What is the electron affinity of Pd? It is 54 kJ/mol. The measured electron affinity of Ag is 126 kJ/mol. What is the electron affinity of Cd? It is zero or negative, since the atom doesn't bind an extra electron. In's electron affinity is 37 kJ/mol.